{"compound": "HgGaBr4", "space_group": "P-1, No. 2", "method": "HSE06+D3(BJ)", "theoretical bandgap energy [eV]": 3.42}
{"compound": "UO2(C2O4)·3H2O", "space_group": "P21/c", "method": "HSE06 hybrid DFT", "theoretical bandgap energy [eV]": 4.33}
{"compound": "Ba5Al2As6", "space_group": "Pbam, No. 55", "method": "HSE06 hybrid DFT", "theoretical bandgap energy [eV]": 0.66}
{"compound": "Li5MnPt6", "space_group": "Immm, No. 71", "system": "ferromagnetic (110) sheets with alternating magnetization", "method": "r2SCAN meta-GGA", "theoretical bandgap energy [eV]": 0.00}
{"compound": "Ga4Al3NP6", "space_group": "R3m, No. 160", "method": "r2SCAN0", "theoretical bandgap energy [eV]": 2.12}
{"compound": "UAl3", "space_group": "Pm-3m, No. 221", "method": "HSEsol", "remark": "not the ground state", "theoretical bandgap energy [eV]": 0.00, "experimental value": "band gap 0 eV (a metal, no gap)"}
{"compound": "Cs2Pd3Se4", "space_group": "Fmmm, No. 69", "method": "r2SCAN+rVV10", "theoretical bandgap energy [eV]": 1.20}
{"compound": "BaCdTiSe4", "space_group": "P21/m", "system": "+2% biaxial strain in the (100) plane", "method": "M06-2X", "theoretical bandgap energy [eV]": 4.75}
{"compound": "SrAuAs", "space_group": "P-6m2, No. 187", "system": "under biaxial strain of +2.4% in the (0001) plane, other dimensions fixed", "method": "HSE06 hybrid DFT", "theoretical bandgap energy [eV]": 0.00}
{"compound": "Cs2LiH3", "space_group": "Cmcm, No. 63", "method": "HSE06 hybrid DFT", "theoretical bandgap energy [eV]": 4.02}
{"compound": "Na3ReBr2Cl6", "space_group": "C2/m", "method": "r2SCAN+rVV10", "theoretical bandgap energy [eV]": 0.00}
{"compound": "Bi3TaO7", "space_group": "P-1, No. 2", "method": "HSE06 hybrid DFT", "theoretical bandgap energy [eV]": 3.73}
{"compound": "K4AgBr6", "space_group": "P4/mnc", "method": "r2SCAN+rVV10", "theoretical bandgap energy [eV]": 0.16}
{"compound": "K2TeBr2Cl4", "space_group": "I4/m, No. 87", "method": "G0W0 with spin-orbit coupling", "theoretical bandgap energy [eV]": 3.91}
{"compound": "Ca2La3Ag3MgF18", "space_group": "P1", "system": "no spin", "method": "PBE0", "theoretical bandgap energy [eV]": 5.55}
{"compound": "C24H38N4NiO4P2S4", "space_group": "P-1, No. 2", "method": "r2SCAN+rVV10", "theoretical bandgap energy [eV]": 0.96}
{"compound": "Ga2GeO5", "space_group": "Pnnm, No. 58", "method": "GW (G0W0@r2SCAN)", "theoretical bandgap energy [eV]": 5.38}
{"compound": "Ba3IrO6", "space_group": "C2/m, No. 12", "method": "HSE06 hybrid DFT", "theoretical bandgap energy [eV]": 1.95}
{"compound": "CuBeGaSe3", "space_group": "I-42d", "method": "HSE06 hybrid DFT", "theoretical bandgap energy [eV]": 2.15}
{"compound": "TeSe3O", "space_group": "P1, No. 1", "system": "-1% (010) biaxial strain", "method": "HSE06 hybrid DFT", "theoretical bandgap energy [eV]": 2.12}
{"compound": "In4GeO8", "space_group": "C2/m, No. 12", "method": "TASK", "theoretical bandgap energy [eV]": 2.63}
{"compound": "Ta3NbO10", "space_group": "P1, No. 1", "system": "under uniaxial strain of +1.5% in the [100] direction", "method": "r2SCAN meta-GGA", "theoretical bandgap energy [eV]": 3.44}
{"compound": "CuAgCdGeS2Se2", "space_group": "C2", "method": "SCAN0", "theoretical bandgap energy [eV]": 1.98}
{"compound": "C12H32N2O9", "space_group": "C2, No. 5", "method": "HSE06 hybrid DFT", "theoretical bandgap energy [eV]": 6.78}
{"compound": "AgGaS2", "space_group": "R-3m, No. 166", "system": "under +0.75% shear between [11-20] and [1-100]", "method": "evGW0@r2SCAN", "theoretical bandgap energy [eV]": 1.85, "experimental value": "unstrained AgGaS2 (phase not stated): band gap 2.7 eV (direct)"}
{"compound": "Y6Ag2N", "space_group": "P21/c, No. 14", "method": "r2SCAN meta-GGA", "theoretical bandgap energy [eV]": 0.00}
{"compound": "BeHgGe2P4", "space_group": "C2, No. 5", "method": "DFT (PBEsol)", "theoretical bandgap energy [eV]": 0.80}
{"compound": "CsKI2O6", "space_group": "Pm", "system": "-0.75% biaxial strain in the (001) plane", "method": "HSE06 hybrid DFT", "theoretical bandgap energy [eV]": 4.12}
{"compound": "C9H3BrOS2", "space_group": "P-1", "method": "HSE06 hybrid DFT", "theoretical bandgap energy [eV]": 2.72}
{"compound": "HfAuCuZn", "space_group": "F-43m, No. 216", "method": "r2SCAN+SOC", "theoretical bandgap energy [eV]": 0.00}
{"compound": "Ti3C2Si MAX phase", "system": "+1% (10-10) biaxial strain", "method": "HSE06 hybrid DFT", "theoretical bandgap energy [eV]": 0.00, "experimental value": "unstrained Ti3C2Si (P63/mmc): band gap 0 eV (a metal, no gap)"}
{"compound": "Dy3O4Br", "space_group": "Cmcm, No. 63", "method": "r2SCAN meta-GGA", "remark": "4f levels left out", "theoretical bandgap energy [eV]": 4.86}